First-principles data

optB88-vdW predicts that LaPd5P [P4/mmm] has a volume of 17.8 Å^3/atom. DFT-r2SCAN predicts that TiV2B4 [Immm] has a volume of 8.8 Å^3/atom. DFT-r2SCAN gives LaNbSn2 [Cmcm] a volume of 27.3 Å^3/atom. DFT-r2SCAN predicts that Nb4SiC2P [P-6m2] has a volume of 13.8 Å^3/atom. r2SCAN+rVV10 gives Bi2O2SeCl [P4/nmm] a volume of 19.3 Å^3/atom. SCAN predicts that B2 PdCu [Pm-3m] ((111) in-plane biaxial strain of -1%) has a volume of 12.9 Å^3/atom. When unstrained PdCu (Pm-3m) is measured, the volume is 13.34 Å³/atom (diffraction). mBEEF gives CrB-type YGe [Cmcm] a volume of 22.6 Å^3/atom. DFT-r2SCAN predicts that Zr2InN [P63/mmc] has a volume of 17.5 Å^3/atom. DFT (LDA) predicts that KAsS2 [P-3m1] has a volume of 21.7 Å^3/atom. DFT-PBEsol gives ordered Mg0.5Zn0.5O [P3m1] (2/2 superlattice) a volume of 11.9 Å^3/atom. DFT-PBEsol predicts that CoMnVS4 [Cm] (magnetic moments in a 120° spiral) has a volume of 13.3 Å^3/atom. r2SCAN+D3(BJ) gives Cd2Sc3InO8 [R-3m] (-2.4% biaxial strain in the (0001) plane) a volume of 12.8 Å^3/atom. r2SCAN+rVV10 gives PtTe5 [P2/m] a volume of 29.1 Å^3/atom. DFT-r2SCAN predicts that Ca2IrPdZn [Imm2] has a volume of 20.6 Å^3/atom. DFT-r2SCAN gives Mg3PdZn [C2/m] a volume of 17.5 Å^3/atom. DFT-r2SCAN predicts that Ti2MnCo9 [R3m] has a volume of 11.7 Å^3/atom. DFT (LDA) gives BiGaO3 [Cm] a volume of 12.7 Å^3/atom. r2SCAN+D3(BJ) predicts that Sr2SeBr2 [C2/m] has a volume of 34.1 Å^3/atom. SevenNet-l3i5 (machine-learned potential) gives BaLaPd2P2 [P-3m1] (-3.6% biaxial strain in the (0001) plane) a volume of 22.4 Å^3/atom. rev-vdW-DF2 predicts that Te2Se [P63mc] (+1.5% uniaxial strain along [0001]) has a volume of 30.2 Å^3/atom. HSE06+D3 predicts that H2HgNCl [Pmma] has a volume of 15.1 Å^3/atom. DFT-HSE06 predicts that PoO2 [Fm-3m] has a volume of 13.3 Å^3/atom. Measurements on it find a volume of 15.33 Å³/atom (diffraction). BEEF-vdW gives Na2AgScCl6 [R-3] a volume of 25.6 Å^3/atom. PET-OMat-S (machine-learned potential) predicts that Mo2WPt6Cu3 [Cmmm] (-2% biaxial strain in the (001) plane) has a volume of 14.4 Å^3/atom.